Measured properties

formula, source, volume of the unit cell [Å³]
"Cs2SnAs2 (Ibam, 20 atoms per cell, diffraction)", measured, 788.1